Simulation summary

[r2SCAN shifted to the HSE06 gap] InAlP2 in I-42d: refractive index perpendicular to the c axis at 589 nm = 3.13, refractive index at 589 nm for light polarized along c = 3.08 [observed: InAlP2 (alloy, F-43m): refractive index 2.9251 (film, at 1735.21 nm, spectroscopic ellipsometry at 1.735 µm)]
[r2SCAN shifted to the HSE06 gap] Cs2PuO2(OH)2 in P-1: n at 589 nm along the indicatrix axis 18° from the crystallographic c axis = 1.72, n(589 nm, E nearly ⊥ ac) = 1.75, principal refractive index at 589 nm (6° from a) = 2.12
[r2SCAN shifted to the HSE06 gap] creedite (Ca3Al2(SO4)(OH)2F8·2H2O): principal refractive index at 589 nm (35° from a) = 1.49, refractive index n along [010] at λ = 589 nm = 1.50, n at 589 nm along the indicatrix axis 31° from the crystallographic c axis = 1.50 [observed: refractive index 1.485 (creedite, greatest principal value)]
[r2SCAN+U shifted to the HSE06 gap] Li4CoCr3O8 in P2/m: index of refraction at 589 nm for light polarized perpendicular to the ab-plane = 2.00, refractive index n along [010] at λ = 589 nm = 2.18, a-axis refractive index at 589 nm = 2.18
[r2SCAN shifted to the HSE06 gap with spin–orbit coupling] Bi2(SO4)3 in R-3: refractive index perpendicular to the c axis at 589 nm = 1.77, refractive index at 589 nm for light polarized along c = 1.75
[r2SCAN+rVV10 shifted to the HSE06 gap] TlBr2F in C2/m: refractive index n along [010] at λ = 589 nm = 2.01, principal refractive index at 589 nm (52° from a) = 2.13, n at 589 nm along the indicatrix axis 34° from the crystallographic c axis = 2.25
[r2SCAN+rVV10 shifted to the HSE06 gap] Li2Ba2USe5 in C2/m: principal refractive index at 589 nm (21° from a) = 2.30, n at 589 nm along the indicatrix axis 50° from the crystallographic c axis = 2.45, refractive index n along [010] at λ = 589 nm = 2.56
[r2SCAN shifted to the HSE06 gap] Ca2P2S6 in P2_1/c: refractive index n along [010] at λ = 589 nm = 2.33, refractive index (589 nm, nearly ⊥ bc plane) = 2.36, n at 589 nm along the indicatrix axis 7° from the crystallographic c axis = 2.40
[r2SCAN shifted to the HSE06 gap] ZnAsF5 in C2/c: refractive index n along [010] at λ = 589 nm = 1.54, principal refractive index at 589 nm (33° from a) = 1.60, n at 589 nm along the indicatrix axis 46° from the crystallographic c axis = 1.66
[r2SCAN+rVV10 shifted to the HSE06 gap] YZnInSe3 in Cmcm: a-axis refractive index at 589 nm = 3.12, refractive index n along [010] at λ = 589 nm = 3.18, refractive index at 589 nm for light polarized along c = 3.05
[r2SCAN shifted to the HSE06 gap] Nd2SiO4Se in Pbcm: a-axis refractive index at 589 nm = 2.28, refractive index n along [010] at λ = 589 nm = 2.26, refractive index at 589 nm for light polarized along c = 2.25
[r2SCAN shifted to the HSE06 gap] Si in C2/m: principal refractive index at 589 nm (38° from a) = 3.77, refractive index n along [010] at λ = 589 nm = 3.79, n at 589 nm along the indicatrix axis 45° from the crystallographic c axis = 4.01 [observed: Si (Fd-3m): refractive index 3.42 (at 4000 nm)]
[r2SCAN+rVV10 shifted to the HSE06 gap] VSbF10 in P-1: refractive index for 589 nm light polarised at an angle of 38° to the b-axis = 1.54, principal refractive index at 589 nm (3° from a) = 1.58, n at 589 nm along the indicatrix axis 42° from the crystallographic c axis = 1.63
[r2SCAN shifted to the HSE06 gap] barium oxalate (BaC2O4) in P-1: principal refractive index at 589 nm (43° from a) = 1.55, principal refractive index at 589 nm (48° from a) = 1.69, refractive index for 589 nm light polarised at an angle of 35° to the b-axis = 1.85
[r2SCAN shifted to the HSE06 gap] CaTe3O8 in C2/c: refractive index n along [010] at λ = 589 nm = 2.09, n at 589 nm along the indicatrix axis 22° from the crystallographic c axis = 2.14, principal refractive index at 589 nm (47° from a) = 2.27 [observed: refractive index 2.095 (carlfriesite, single crystal, at 589 nm)]
[r2SCAN+U+rVV10 shifted to the HSE06 gap] TlCoInCl6 in C2: a-axis refractive index at 589 nm = 1.87, refractive index n along [010] at λ = 589 nm = 1.88, refractive index at 589 nm for light polarized along c = 1.89
[r2SCAN shifted to the HSE06 gap] Cs3NaZn2H8 in P-3m1: refractive index perpendicular to the c axis at 589 nm = 1.80, refractive index at 589 nm for light polarized along c = 1.79
[r2SCAN+rVV10 shifted to the HSE06 gap] C15H10Br2N2O2 in P-1: principal refractive index at 589 nm (16° from a) = 1.58, refractive index for 589 nm light polarised at an angle of 32° to the b-axis = 2.02, n at 589 nm along the indicatrix axis 28° from the crystallographic c axis = 2.46
[r2SCAN+rVV10 shifted to the HSE06 gap] Ba2HOBr in P3m1: refractive index perpendicular to the c axis at 589 nm = 1.88, refractive index at 589 nm for light polarized along c = 1.89
[r2SCAN+U shifted to the HSE06 gap] CoSeO4·H2O in C2/c: n at 589 nm along the indicatrix axis 50° from the crystallographic c axis = 1.74, refractive index n along [010] at λ = 589 nm = 1.78, principal refractive index at 589 nm (23° from a) = 1.82
[r2SCAN+rVV10 shifted to the HSE06 gap] C6N4S2Cl2 in P2_1/c: principal refractive index at 589 nm (43° from a) = 1.96, refractive index n along [010] at λ = 589 nm = 1.91, n at 589 nm along the indicatrix axis 29° from the crystallographic c axis = 2.33
[r2SCAN+rVV10 shifted to the HSE06 gap] SrMg3Cl8 in R-3m: refractive index perpendicular to the c axis at 589 nm = 1.66, refractive index at 589 nm for light polarized along c = 1.68
[r2SCAN shifted to the HSE06 gap] La2ZnPtO6 in C2/m: refractive index n along [010] at λ = 589 nm = 2.35, principal refractive index at 589 nm (55° from a) = 2.36, n at 589 nm along the indicatrix axis 20° from the crystallographic c axis = 2.42
[r2SCAN shifted to the HSE06 gap] YIrF7 in P21/c: principal refractive index at 589 nm (26° from a) = 1.67, refractive index n along [010] at λ = 589 nm = 1.72, n at 589 nm along the indicatrix axis 53° from the crystallographic c axis = 1.96
[r2SCAN+rVV10 shifted to the HSE06 gap] RbAgBaBr4 in P2_1/m: refractive index n along [010] at λ = 589 nm = 1.83, principal refractive index at 589 nm (47° from a) = 1.86, n at 589 nm along the indicatrix axis 28° from the crystallographic c axis = 1.88
[r2SCAN shifted to the HSE06 gap] Ra2EuBiO6 in C2/m: n at 589 nm along the indicatrix axis 39° from the crystallographic c axis = 2.01, n at 589 nm along the indicatrix axis 55° from the crystallographic c axis = 2.02, principal refractive index at 589 nm (43° from a) = 2.04
[r2SCAN shifted to the HSE06 gap] Cs2W3O9(TeO3) in P6_3: refractive index perpendicular to the c axis at 589 nm = 2.13, refractive index at 589 nm for light polarized along c = 2.10
[r2SCAN+rVV10 shifted to the HSE06 gap] TlInGa2Br8 in I-4m2: refractive index perpendicular to the c axis at 589 nm = 2.04, refractive index at 589 nm for light polarized along c = 2.01
[r2SCAN+rVV10 shifted to the HSE06 gap] C5H5Br2N3 in Pbcn: a-axis refractive index at 589 nm = 1.98, refractive index n along [010] at λ = 589 nm = 2.00, refractive index at 589 nm for light polarized along c = 1.97
[r2SCAN+U shifted to the HSE06 gap] FePaMoO6 in P-31c: refractive index perpendicular to the c axis at 589 nm = 2.51, refractive index at 589 nm for light polarized along c = 2.64
[r2SCAN+rVV10 shifted to the HSE06 gap] C3H6BiI2NS2 in C2/c: principal refractive index at 589 nm (32° from a) = 2.35, refractive index n along [010] at λ = 589 nm = 2.37, n at 589 nm along the indicatrix axis 29° from the crystallographic c axis = 2.43
[r2SCAN+rVV10 shifted to the HSE06 gap] PbZnO2 in Pmn21: a-axis refractive index at 589 nm = 2.42, refractive index n along [010] at λ = 589 nm = 2.31, refractive index at 589 nm for light polarized along c = 2.31